DFT results

Compound	Symmetry	Case	Functional	Remark	top zone-centre optical mode [cm-1]	measured
Ti2AlN MAX phase	-	uniaxial [1-100] strain of +2%, laterally clamped	MACE-MPA-0 (machine-learned potential)	without LO-TO splitting	505	-
monoclinic Ga1 Ir1 O6 Sr2	No. 12	-	DFT-r2SCAN	has imaginary modes; without LO-TO splitting	798	-
CsSn2Br5	I4/mcm	-	r²SCAN+rVV10	has imaginary modes; without LO-TO splitting	181	-
monoclinic Al1 Cd1 N3 Si1	No. 4	+3% (100) biaxial strain, out-of-plane dimension fixed	DFT-HSE06	without LO-TO splitting	857	-
monoclinic Li1 Na3 O4 Sr2	No. 8	under biaxial strain of -2% in the (100) plane	DFT-r2SCAN	without LO-TO splitting	492	-
orthorhombic Al1 Hf2 Si2	No. 71	-	PET-OMat-S (machine-learned potential)	without LO-TO splitting	460	-
MoO3	P6/mmm	-	DFT-r2SCAN	has imaginary modes; without LO-TO splitting	922	MoO3 (Pnma): highest zone-centre phonon 1004 cm⁻¹ (298 K, b_u Mo-O1 stretch, infrared spectroscopy)
triclinic ordered GeSe0.75S0.25	No. 2	-	r²SCAN+rVV10	without LO-TO splitting	291	-
rhombohedral Ag1 Sb1 Sr2	No. 166	-	MACE-MPA-0 (machine-learned potential)	without LO-TO splitting	109	-
monoclinic scandium oxide	-	uniaxial [001] strain of -0.75%	DFT-PBEsol	without LO-TO splitting	679	unstrained Sc2O3 (Ia-3): highest zone-centre phonon 669 cm⁻¹ (powder, Raman)
La2Ag3AuSi4	C222	at 3 GPa	DFT-PBEsol	without LO-TO splitting	447	-
trigonal Pb2 S1 Sn1 Te2	No. 156	P = 1.5 GPa	DFT-PBEsol	without LO-TO splitting	183	-
cubic Cd4 La1 Y1	No. 216	-	DFT-PBEsol	without LO-TO splitting	181	-
beta-HgS	F-43m	+2% biaxial strain in the (001) plane	PET-OMAD-S+D3(BJ) (machine-learned potential)	without LO-TO splitting	187	HgS (F-43m): highest zone-centre phonon 177 cm⁻¹ (film, optical spectra)
Mg5ZnO6	R32	-1% biaxial strain in the (0001) plane	DFT-PBEsol	without LO-TO splitting	557	-
orthorhombic B4 Co3 Fe4 Ni1	No. 38	-	PET-OMat-S (machine-learned potential)	without LO-TO splitting	530	-
cubic Cr4 Se8 Sn1	No. 216	-	DFT-r2SCAN	without LO-TO splitting	289	-
tetragonal Co1 Ga1 O6 Te1	No. 102	-	r²SCAN+U	without LO-TO splitting	802	-
monoclinic molybdenum diarsenide	No. 12	under biaxial strain of -0.8% in the (001) plane	DFT-r2SCAN	without LO-TO splitting	310	-
tetragonal Ag1 Cu1 Ge1 Hg1 Te4	No. 82	-	DFT-r2SCAN	without LO-TO splitting	217	-
LiIrTe2	R-3m	-	BEEF-vdW	doubtful: the result may have an error that comes from the set-up or the analysis; without LO-TO splitting	164	-
rhombohedral Ge1 In1 Te2	No. 166	-	DFT-PBEsol	without LO-TO splitting	147	-
Ca3GeSi2O9	P-1	-	DFT-r2SCAN	without LO-TO splitting	1038	-
rhombohedral ordered Ge0.4Si0.6	No. 166	-	DFT-r2SCAN	without LO-TO splitting	498	-
tetragonal carbon dioxide	No. 136	P = 6 GPa	SevenNet-0+D3(BJ) (machine-learned potential)	without LO-TO splitting	2350	CO2 (alpha-CO2 (cubic), Pa-3): highest zone-centre phonon 2344 cm⁻¹ (film, 65 K, infrared transmission spectroscopy)
rhombohedral In1 O2 Pd1	No. 166	-	DFT-HSE06	without LO-TO splitting	683	-
tetragonal Ga2 Se2 Te1	No. 109	-	DFT (LDA)	without LO-TO splitting	291	-
orthorhombic Ag2 As1 S3	No. 44	under biaxial strain of -1.5% in the (100) plane	DFT-r2SCAN	without LO-TO splitting	374	-
FePdMn2N	P4/mmm	-	MACE-MPA-0 (machine-learned potential)	without LO-TO splitting	637	-
tetradymite-type Bi2Te2Se	-	applied [11-20]–[1-100] shear of +1.8%	HSE06+D3(BJ)	without LO-TO splitting	162	unstrained Bi2Te2Se (ordered tetradymite, quintuple layers Te-Bi-Se-Bi-Te, R-3m): highest zone-centre phonon 154.6 cm⁻¹ (single crystal, 10 K, Raman scattering)
orthorhombic Ag3 Nb1 Se2 Te2	No. 35	-	DFT-PBEsol	without LO-TO splitting	284	-
cubic Al2 Mo1 Ni1	No. 225	under biaxial strain of +1% in the (001) plane	DFT-r2SCAN	without LO-TO splitting	332	-